{"compound": "antiperovskite Ca₃NSb", "method": "PBEsol", "cell parameter a [Å]": 4.801, "theoretical density [g cm⁻³]": 3.842, "average nearest-neighbour interatomic distance [Å]": 2.599, "experiment": "a = 4.854 Å (cubic antiperovskite)"}
{"compound": "NaH", "space_group": "Fm-3m", "system": "at 6 GPa", "method": "PBEsol", "cell parameter a [Å]": 4.516, "theoretical density [g cm⁻³]": 1.731, "average nearest-neighbour interatomic distance [Å]": 2.258, "minimum distance from Na to its nearest neighbors [Å]": 2.258, "distance from Na to its farthest first-shell neighbor [Å]": 2.258, "relative volume variation [%]": -16.32, "experiment": "NaH (rock salt, Fm-3m) at ambient pressure: a = 4.88 Å (X-ray diffraction); NaH (rock-salt, Fm-3m) at ambient pressure: density 1.396 g/cm³"}
{"compound": "TiW₂", "space_group": "No. 139", "method": "PBEsol", "cell parameter a [Å]": 3.140, "length of lattice vector c [Å]": 9.490, "theoretical density [g cm⁻³]": 14.75, "average nearest-neighbour interatomic distance [Å]": 2.699}
{"compound": "ZnSiN2", "space_group": "R3m", "system": "+1.5% biaxial strain in the (11-20) plane", "method": "PBEsol", "cell parameter a [Å]": 3.083, "length of lattice vector c [Å]": 15.71, "theoretical density [g cm⁻³]": 4.736, "average nearest-neighbour interatomic distance [Å]": 1.784, "minimum distance from N to its nearest neighbors [Å]": 1.660, "distance from N to its farthest first-shell neighbor [Å]": 2.133}
{"compound": "SrMg₂N₂", "space_group": "No. 164", "system": "+1.6% isotropic strain within the (0001) plane", "method": "PBEsol", "cell parameter a [Å]": 3.663, "length of lattice vector c [Å]": 6.262, "theoretical density [g cm⁻³]": 3.749, "average nearest-neighbour interatomic distance [Å]": 2.299, "minimum distance from Mg to its nearest neighbors [Å]": 2.189, "distance from Mg to its farthest first-shell neighbor [Å]": 2.216, "experiment": "unstrained SrMg2N2 (P-3m1): a = 3.622, c = 6.359 Å"}
{"compound": "MgZnO₂", "space_group": "No. 141", "method": "r²SCAN", "cell parameter a [Å]": 4.228, "length of lattice vector c [Å]": 8.517, "theoretical density [g cm⁻³]": 5.309, "average nearest-neighbour interatomic distance [Å]": 2.096}
{"compound": "Na₂Te", "space_group": "No. 225", "system": "under an applied pressure of 3 GPa", "method": "PBEsol", "cell parameter a [Å]": 6.966, "theoretical density [g cm⁻³]": 3.411, "average nearest-neighbour interatomic distance [Å]": 3.016, "minimum distance from Na to its nearest neighbors [Å]": 3.016, "distance from Na to its farthest first-shell neighbor [Å]": 3.016, "relative volume variation [%]": -10.83, "experiment": "Na2Te (Fm-3m) at ambient pressure: density 2.9 g/cm³; Na2Te (fluorite, Fm-3m) at ambient pressure: a = 7.31 Å (X-ray diffraction)"}
{"compound": "YScGaN₃", "space_group": "No. 156", "system": "O substitutional on N (next to 3 Ga and 3 Sc), substituted fraction x = 1/12", "method": "PBE", "cell parameter a [Å]": 3.253, "length of lattice vector c [Å]": 7.841, "average distance from the impurity site to the 6 nearest atoms [Å]": 2.313, "change in cell volume per atom [%]": -0.129}
{"compound": "2H-NbSe2", "space_group": "P63/mmc", "method": "r²SCAN+D3(BJ)", "cell parameter a [Å]": 3.460, "length of lattice vector c [Å]": 12.55, "theoretical density [g cm⁻³]": 6.405, "average nearest-neighbour interatomic distance [Å]": 2.596, "average spacing between neighboring layers [Å]": 6.274, "experiment": "a = 3.446, c = 12.554 Å (powder X-ray diffraction), density 6.3 g/cm³"}
{"compound": "rock-salt CaS", "system": "-0.8% isotropic strain within the (111) plane", "method": "PBEsol", "cell parameter a [Å]": 5.622, "theoretical density [g cm⁻³]": 2.697, "average nearest-neighbour interatomic distance [Å]": 2.811, "minimum distance from Ca to its nearest neighbors [Å]": 2.811, "distance from Ca to its farthest first-shell neighbor [Å]": 2.811, "perpendicular strain ε⊥ along the (111) normal [%]": 0.590, "experiment": "unstrained CaS (Fm-3m): a = 5.695 Å (powder, 298 K); unstrained CaS (cubic, Fm-3m): density 2.59 g/cm³ (298 K)"}
{"compound": "TaP", "space_group": "No. 109", "system": "under an applied pressure of 4 GPa", "method": "PBEsol", "cell parameter a [Å]": 3.294, "length of lattice vector c [Å]": 11.21, "theoretical density [g cm⁻³]": 11.58, "average nearest-neighbour interatomic distance [Å]": 2.497, "minimum distance from Ta to its nearest neighbors [Å]": 2.497, "distance from Ta to its farthest first-shell neighbor [Å]": 2.506, "experiment": "TaP (NbAs type, I41md) at ambient pressure: density 10.9 g/cm³; TaP (body-centred tetragonal, non-centrosymmetric, I41md) at ambient pressure: a = 3.32, c = 11.34 Å (single crystal, 300 K, x-ray diffraction)"}
{"compound": "epsilon-TiH₂", "method": "r²SCAN", "cell parameter a [Å]": 3.201, "length of lattice vector c [Å]": 4.171, "theoretical density [g cm⁻³]": 3.877, "average nearest-neighbour interatomic distance [Å]": 1.910, "experiment": "a = 3.2, c = 4.27 Å (80 K), density 3.91 g/cm³ (face-centred tetragonal)"}
{"compound": "tetragonal PtS", "system": "under uniaxial strain of +1% in the [001] direction", "method": "PBEsol", "cell parameter a [Å]": 3.453, "length of lattice vector c [Å]": 6.127, "theoretical density [g cm⁻³]": 10.33, "average nearest-neighbour interatomic distance [Å]": 2.308, "minimum distance from S to its nearest neighbors [Å]": 2.308, "distance from S to its farthest first-shell neighbor [Å]": 2.308, "experiment": "unstrained PtS (cooperite, P42/mmc): density 10.254 g/cm³ (298 K, X-ray diffraction); unstrained PtS (cooperite, tetragonal, P42/mmc): a = 3.47, c = 6.11 Å"}
{"compound": "A15 Zr₃Au", "space_group": "No. 223", "method": "PBEsol", "cell parameter a [Å]": 5.448, "theoretical density [g cm⁻³]": 9.668, "average nearest-neighbour interatomic distance [Å]": 2.804, "experiment": "a = 5.482 Å (A15)"}
{"compound": "β-AgI", "space_group": "P63mc", "method": "PBEsol", "cell parameter a [Å]": 4.557, "length of lattice vector c [Å]": 7.450, "theoretical density [g cm⁻³]": 5.819, "average nearest-neighbour interatomic distance [Å]": 2.791, "experiment": "a = 4.58, c = 7.49 Å (hexagonal, X-ray diffraction), density 5.67 g/cm³ (β, wurtzite)"}
{"compound": "VNb₂GeSi₅", "space_group": "No. 107", "system": "under an applied pressure of 9 GPa", "method": "PBE", "cell parameter a [Å]": 3.201, "length of lattice vector c [Å]": 24.23, "theoretical density [g cm⁻³]": 6.019, "average nearest-neighbour interatomic distance [Å]": 2.600, "minimum distance from Si to its nearest neighbors [Å]": 2.546, "distance from Si to its farthest first-shell neighbor [Å]": 2.807}
{"compound": "BaCd₂P₂", "space_group": "No. 164", "method": "PBEsol", "cell parameter a [Å]": 4.370, "length of lattice vector c [Å]": 7.483, "theoretical density [g cm⁻³]": 5.690, "average nearest-neighbour interatomic distance [Å]": 2.753, "experiment": "a = 4.402 Å (powder, Guinier X-ray diffraction)"}
{"compound": "Na2HgO2", "space_group": "I4/mmm", "system": "at 5 GPa", "method": "PBEsol", "cell parameter a [Å]": 3.273, "length of lattice vector c [Å]": 13.17, "theoretical density [g cm⁻³]": 6.558, "average nearest-neighbour interatomic distance [Å]": 2.099, "minimum distance from O to its nearest neighbors [Å]": 1.979, "distance from O to its farthest first-shell neighbor [Å]": 1.979, "experiment": "Na2HgO2 (I4/mmm) at ambient pressure: a = 3.42 Å"}
{"compound": "costibite CoSbS", "space_group": "No. 31", "method": "PBE", "cell parameter a [Å]": 3.641, "unit cell dimension b [Å]": 4.868, "length of lattice vector c [Å]": 5.840, "theoretical density [g cm⁻³]": 6.827, "average nearest-neighbour interatomic distance [Å]": 2.353, "shortest interatomic distance [Å]": 2.282, "experiment": "a = 3.608, b = 4.873, c = 5.852 Å (diffraction, on the paper's own axes), density 6.87 g/cm³ (marcasite type, 298 K, ordered, mineral costibite, X-ray density)"}
{"compound": "GaAlN₂", "space_group": "No. 156", "method": "PBEsol", "cell parameter a [Å]": 3.148, "length of lattice vector c [Å]": 5.100, "theoretical density [g cm⁻³]": 4.731, "average nearest-neighbour interatomic distance [Å]": 1.910, "minimum distance from Ga to its nearest neighbors [Å]": 1.935, "distance from Ga to its farthest first-shell neighbor [Å]": 1.962}
{"compound": "TiTaAl₂", "space_group": "No. 139", "method": "PBEsol", "cell parameter a [Å]": 3.959, "length of lattice vector c [Å]": 8.150, "theoretical density [g cm⁻³]": 7.351, "average nearest-neighbour interatomic distance [Å]": 2.800}
{"compound": "TiRu3Al2", "space_group": "P-3m1", "method": "PBEsol", "cell parameter a [Å]": 4.258, "length of lattice vector c [Å]": 5.158, "theoretical density [g cm⁻³]": 8.305, "average nearest-neighbour interatomic distance [Å]": 2.576}
{"compound": "KZnSb", "space_group": "No. 187", "system": "+4.5% isotropic strain within the (0001) plane", "method": "PBEsol", "cell parameter a [Å]": 4.690, "length of lattice vector c [Å]": 5.239, "theoretical density [g cm⁻³]": 3.765, "average nearest-neighbour interatomic distance [Å]": 3.061, "minimum distance from Sb to its nearest neighbors [Å]": 2.708, "distance from Sb to its farthest first-shell neighbor [Å]": 2.708}
{"compound": "anatase TiO₂", "space_group": "No. 141", "method": "PBEsol", "cell parameter a [Å]": 3.773, "length of lattice vector c [Å]": 9.565, "theoretical density [g cm⁻³]": 3.896, "average nearest-neighbour interatomic distance [Å]": 1.930, "minimum distance from O to its nearest neighbors [Å]": 1.930, "distance from O to its farthest first-shell neighbor [Å]": 1.985, "experiment": "a = 3.78, c = 9.51 Å (anatase, 300 K), density 3.9 g/cm³ (anatase)"}
{"compound": "wurtzite ZnS", "space_group": "P63mc", "system": "-1% uniaxial strain along [0001]", "method": "PBEsol", "cell parameter a [Å]": 3.793, "length of lattice vector c [Å]": 6.149, "theoretical density [g cm⁻³]": 4.223, "average nearest-neighbour interatomic distance [Å]": 2.315, "minimum distance from S to its nearest neighbors [Å]": 2.315, "distance from S to its farthest first-shell neighbor [Å]": 2.318, "experiment": "unstrained ZnS (wurtzite 2H, P63mc): density 4.09 g/cm³ (X-ray density); unstrained ZnS (wurtzite, P63mc): a = 3.85, c = 6.29 Å"}
{"compound": "PtCuAl₂", "space_group": "No. 123", "method": "PBEsol", "cell parameter a [Å]": 4.076, "length of lattice vector c [Å]": 3.288, "theoretical density [g cm⁻³]": 9.499, "average nearest-neighbour interatomic distance [Å]": 2.619}
{"compound": "LaAl₂Ge₂", "space_group": "No. 164", "system": "under uniaxial strain of +1% in the [0001] direction", "method": "PBEsol", "cell parameter a [Å]": 4.266, "length of lattice vector c [Å]": 7.001, "theoretical density [g cm⁻³]": 5.089, "average nearest-neighbour interatomic distance [Å]": 2.659, "minimum distance from La to its nearest neighbors [Å]": 3.101, "distance from La to its farthest first-shell neighbor [Å]": 3.101, "experiment": "unstrained LaAl2Ge2 (P-3m1): a = 4.297, c = 7.013 Å (diffraction)"}
{"compound": "ScInN₂", "space_group": "No. 115", "method": "PBEsol", "cell parameter a [Å]": 3.494, "length of lattice vector c [Å]": 4.834, "theoretical density [g cm⁻³]": 5.284, "average nearest-neighbour interatomic distance [Å]": 2.107, "minimum distance from N to its nearest neighbors [Å]": 2.088, "distance from N to its farthest first-shell neighbor [Å]": 2.162}
{"compound": "FeYAsS", "space_group": "No. 129", "method": "PBE", "cell parameter a [Å]": 4.449, "length of lattice vector c [Å]": 7.990, "theoretical density [g cm⁻³]": 5.285, "average nearest-neighbour interatomic distance [Å]": 2.529, "shortest interatomic distance [Å]": 2.398}
{"compound": "InGaTe2", "space_group": "P4/mmm", "method": "PBEsol", "cell parameter a [Å]": 4.251, "length of lattice vector c [Å]": 5.987, "theoretical density [g cm⁻³]": 6.751, "average nearest-neighbour interatomic distance [Å]": 2.993}
{"compound": "FeNiB₂", "space_group": "No. 38", "system": "Al substitutional on Ni, substituted fraction x = 1/6", "method": "PBE", "cell parameter a [Å]": 2.989, "unit cell dimension b [Å]": 2.942, "length of lattice vector c [Å]": 7.401, "average distance from the impurity site to the 7 nearest atoms [Å]": 2.238, "change in cell volume per atom [%]": 1.512}
{"compound": "delafossite CuAlO2", "space_group": "R-3m", "system": "at 16 GPa", "method": "PBEsol", "cell parameter a [Å]": 2.758, "length of lattice vector c [Å]": 16.71, "theoretical density [g cm⁻³]": 5.543, "average nearest-neighbour interatomic distance [Å]": 1.831, "minimum distance from Cu to its nearest neighbors [Å]": 1.820, "distance from Cu to its farthest first-shell neighbor [Å]": 1.820, "experiment": "CuAlO2 (delafossite, R-3m) at ambient pressure: a = 2.86 Å; CuAlO2 (rhombohedral, R-3m) at ambient pressure: density 5.104 g/cm³ (X-ray)"}